First-principles data

As measured, unstrained BN (P63/mmc) has a thermal conductivity of 420 W/(m K) (in the basal plane, 295 K, time-domain thermoreflectance). As measured, unstrained BN (hexagonal (α-BN), P63/mmc) has a thermal conductivity of 2.9 W/(m K) (along c). As measured, unstrained BN (phase not stated) has a thermal conductivity of 60 W/(m K) (ceramic, 298 to 373 K). According to PET-OMat-S (machine-learned potential), w-BN (P63mc) (+1% biaxial strain in the (10-10) plane) has a lowest Γ-point phonon frequency excluding acoustic modes (imaginary reported as negative) of 454.1 cm^-1, an average lattice thermal conductivity at 300 K of 555.8 W m-1 K-1, a phonon thermal conductivity perpendicular to the c-axis at 300 K of 578.9 W m-1 K-1, a c-axis lattice thermal conductivity at 300 K of 509.6 W m-1 K-1 and an isotropic average of the lattice thermal conductivity tensor at 300 K in the absence of isotopic disorder of 1045 W m-1 K-1. At the DFT-PBEsol level, delafossite ScCuO2 (R-3m) shows a lowest Γ-point phonon frequency excluding acoustic modes (imaginary reported as negative) of 134.7 cm^-1 and a phonon thermal conductivity perpendicular to the c-axis at 300 K of 14.46 W m-1 K-1. At the SevenNet-l3i5 (machine-learned potential) level, Mn2YLaO6 (P-3m1) shows a lowest Γ-point phonon frequency excluding acoustic modes (imaginary reported as negative) of 83.19 cm^-1. At the PET-MAD-S 1.6 (machine-learned potential) level, In (Cmce) shows a lowest Γ-point phonon frequency excluding acoustic modes (imaginary reported as negative) of 44.64 cm^-1. At the PET-MAD-S 1.6 (machine-learned potential) level, MgCNi3 (Pm-3m) (+2% biaxial strain in the (001) plane, other dimensions held) shows a lowest Γ-point phonon frequency excluding acoustic modes (imaginary reported as negative) of 148.2 cm^-1. According to PET-MAD-S 1.6 (machine-learned potential), beta1-Ni3Si has a lowest Γ-point phonon frequency excluding acoustic modes (imaginary reported as negative) of 209.6 cm^-1. According to MACE-MPA-0 (machine-learned potential), B2 ZnY (+1.5% uniaxial deformation along [001]) has a lowest Γ-point phonon frequency excluding acoustic modes (imaginary reported as negative) of 127.8 cm^-1. According to DFT-PBE, tetragonal YC2 (I4/mmm) has a lowest Γ-point phonon frequency excluding acoustic modes (imaginary reported as negative) of 320.1 cm^-1. According to DFT-PBEsol, a sheet of BSb (+1% biaxial strain in its plane) has a lowest Γ-point phonon frequency excluding acoustic modes (imaginary reported as negative) of 112.1 cm^-1. At the PET-OMat-S (machine-learned potential) level, Al2CuIr (P4/mmm) shows a lowest Γ-point phonon frequency excluding acoustic modes (imaginary reported as negative) of 111.8 cm^-1. According to GFN1-xTB (tight binding), TiNbS4 (P-6m2) has a lowest Γ-point phonon frequency excluding acoustic modes (imaginary reported as negative) of -36.55 cm^-1. In the lab, unstrained BAs (F-43m) shows a thermal conductivity of 1200 W/(m K) (300 K). In the lab, unstrained BAs (zincblende, F-43m) shows a thermal conductivity of 1200 W/(m K) (single crystal, two-step CVT growth) and a thermal conductivity of 11.4 W/(cm K). According to DFT-PBEsol, cubic BAs (+3% isotropic strain within the (001) plane) has a lowest Γ-point phonon frequency excluding acoustic modes (imaginary reported as negative) of 661.4 cm^-1, an average lattice thermal conductivity at 300 K of 1037 W m-1 K-1, a phonon thermal conductivity perpendicular to the c-axis at 300 K of 1055 W m-1 K-1, a c-axis lattice thermal conductivity at 300 K of 1002 W m-1 K-1 and an isotropic average of the lattice thermal conductivity tensor at 300 K in the absence of isotopic disorder of 1176 W m-1 K-1.